First-principles data

According to HSE06, WNi9Sb2 (P4/mmm) has a computed band gap of 0.00 eV.
According to r2SCAN+U+rVV10, rhombohedral Br6MnNa2Sr (R3, rhombohedral) has a net moment of 0.50 μB per atom.
At the r2SCAN+rVV10 level, SrUO2(TeO3)2 (C2/m) shows an electron density of states mass of 34 m_e, an effective density of conduction states at 300 K of 4.9e+21 per cm³, a distance to the next conduction band of 0.17 eV, a hole mass of 2.2 m_e, a hole mass within layers of 3.8 m_e and a hole density of states mass of 3.3 m_e.
At the r2SCAN level, monoclinic Cd2K3O6Pt (C2/m, monoclinic) shows a magnetisation of 0.067 T and a spin polarisation at Fermi level of -99 %.
According to r2SCAN+rVV10, monoclinic C16H20Cl2N4O4 (C2, monoclinic) has an electron mass (at 14° from the normal to the ab plane) of 1.6 m_e, an electron mass (along b) of 12 m_e and an electron mass (at 14° from a) of 13 m_e.
At the r2SCAN+U+rVV10 level, rhombohedral Cl8CsKV2 (R-3, rhombohedral) shows an energy of formation of -1.72 eV per atom.
At the r2SCAN level, monoclinic Ag2SSe3Y2 (Cm, monoclinic) shows a powder d of 7.37 pm/V, a largest d with pump and harmonic polarised alike of 13.9 pm/V and a Miller ratio of 0.025 pm/V.
At the r2SCAN+U level, monoclinic Li2Ni3O8Te (C2/m, monoclinic) shows a field gradient Vzz (Li) of 0.027 ×10²¹ V/m², a field gradient's asymmetry (Li) of 0.76, a quadrupole coupling size (Li) of 0.026 MHz, a highest NQR line (Li) of 0.014 MHz, a field gradient Vzz (Te) of -5.60 ×10²¹ V/m² and a field gradient's asymmetry (Te) of 0.37.
According to r2SCAN, monoclinic HoO8TlW2 (C2/c, monoclinic) (remark: 4f levels left out) has a computed band gap of 3.36 eV.
At the HSE06 level, Si vacancy in Zn2GeSiN4 (P21) (remark: further charges may be stable) shows a transition level above valence band (-3/-4) of 3.52 eV.
At the r2SCAN level, orthorhombic Cu4Ge2Sr (Cmmm, orthorhombic) shows an electrons per atom (filled shells, Cu 3d) of 9.8, a band centre from the Fermi level (filled shells, Cu 3d) of -3.14 eV, an electrons per atom (filled shells, Ge 4s) of 1.6, a band centre from the Fermi level (filled shells, Ge 4s) of -8.76 eV, an electrons per atom (filled shells, Ge 4p) of 3.5 and a band centre from the Fermi level (filled shells, Ge 4p) of -3.03 eV.
At the PBEsol level, wurtzite MgSe (P63mc) (-2.4% biaxial strain in the (10-10) plane) shows a lowest optical phonon at the zone centre (negative if imaginary) of 51.20 cm⁻¹, a mean lattice thermal conductivity at 300 K of 13.48 W/(m K), a lattice thermal conductivity across the c axis at 300 K of 12.78 W/(m K), a lattice thermal conductivity along the c axis at 300 K of 14.88 W/(m K) and a mean lattice thermal conductivity at 300 K with a single isotope of each element of 14.23 W/(m K).
According to r2SCAN+U shifted to the HSE06 gap, monoclinic La2NiO6Sc (P21/c, monoclinic) has a computed onset above band gap of 0.27 eV, an onset of direct absorption at 10 per μm of 3.30 eV, a direct absorption at 589 nm of 0.00 per μm and an efficiency of an ideal solar cell 0.5 μm thick by direct absorption of 8.5 %.
At the r2SCAN level, hexagonal AuIn3Ir2Y3 (P-62m, hexagonal) shows a superconducting gap of 0.32 meV, a gap spread of 30 %, a London penetration depth of 62 nm, a coherence length of 170 nm, a Sommerfeld coefficient with phonon enhancement of 27 mJ/(K² mol of formula units) and a states of both spins at Fermi level of 0.76 per eV per atom.
At the r2SCAN+rVV10 level, monoclinic Cl6Ge2InNa (C2/c, monoclinic) shows a mean Bader charge (Na) of 0.90 e, a mean Bader charge (In) of 0.82 e, a mean Bader charge (Ge) of 1.14 e and a mean Bader charge (Cl) of -0.67 e.
At the r2SCAN+rVV10 level, triclinic C8H18N3OP (P-1, triclinic) shows an electron mass (at 5° from c) of 1.2 m_e, an electron mass (at 27° from [1−10]) of 1.4 m_e and an electron mass (at 12° from [110]) of 5.3 m_e.
At the r2SCAN+rVV10 level, orthorhombic BaCuScSeTe2 (Cmcm, orthorhombic) (for T = 600 K) shows a frequency below which heat is carried (50%) of 40 cm-1 and a frequency below which heat is carried (90%) of 108 cm-1.
At the HSE06 + spin-orbit coupling level, mobile electrons in n = 3 Ruddlesden–Popper O10Sr4Ti3 shows a Seebeck coefficient at 300 K (doping 1e+18 per cm³) of -522 μV/K, a Seebeck coefficient at 300 K (doping 1e+19 per cm³) of -325 μV/K, a Seebeck coefficient at 300 K (doping 1e+20 per cm³) of -135 μV/K and a Seebeck coefficient at 300 K (doping 1e+21 per cm³) of -26 μV/K.
According to r2SCAN with HSE06 band edges, an Al atom occupying a Zr lattice site in Th3P4-type N4Zr3 has a transition level above valence band (+1/-1) of 0.19 eV and a transition level below conduction band (+1/-1) of 1.37 eV.
According to r2SCAN+U, monoclinic CaLaMnNbO6 (Pc, monoclinic) has a bulk modulus of 92 GPa.
At the r2SCAN level, CuCo2O4 (I41/amd) shows a net moment of 0.00 μB per atom.
At the r2SCAN level, orthorhombic BBrF4Sr (Pmn21, orthorhombic) shows a hole mass (along a) of 0.69 m_e and a hole mass (along c) of 1.2 m_e.
At the PBEsol level, orthorhombic CoHf3NbRu3 (Amm2, orthorhombic) shows a net moment of 0.17 μB per atom.
According to a hybrid's calculation of manganese's light (HSE06 ΔSCF on r2SCAN+U's structure, scaled to measurement), orthorhombic CdMg2S3 (Fdd2, orthorhombic) has an energy of Mn²⁺'s emission of 2.214 eV.
At the r2SCAN level, a neutral missing P atom in monoclinic CuO7P2Pd (C2/c, monoclinic) (P-rich) shows a unrelaxed formation energy of 14.17 eV and a change of net moment of -1 μB.
According to r2SCAN, tetragonal AuPd4Zn3 (P4/mmm, tetragonal) has a shear modulus of 51.5 GPa, a Young's modulus of 140 GPa, a Poisson ratio of 0.36, a density of 11.7 g/cm³, a hydrostatic bulk modulus of 161 GPa and a universal anisotropy index of 1.2.
According to r2SCAN, monoclinic As4Fe4Ti2Zr (Pm, monoclinic) has an energy of formation of -0.59 eV per atom.
According to r2SCAN+rVV10, cubic VN(100)/orthorhombic BiInO3(110) (remark: this method failed a lab check: work of separation) has a work of separation of 0.780 J/m².
According to SevenNet-0+D3(BJ) (machine-learned potential), Al2TeSeS3 (Cm) has a volume of 23.7 Å³ per atom.
According to HSE06, monoclinic CdCu2S2SiTe2 (C2, monoclinic) (-1% uniaxial strain parallel to [001]) has a computed smallest direct gap of 1.690 eV, an energy relative to the unstrained cell of 0.345 meV/atom and a uniaxial stress, positive in tension of -0.464 GPa.
According to HSE06, rhombohedral S2Te (R-3m, rhombohedral) has a computed band gap of 0.78 eV.
According to r2SCAN+rVV10, Cs2YScSe4 (P-3m1) has an electron mass (in the ab plane) of 0.60 m_e and an electron mass (along c) of 0.94 m_e.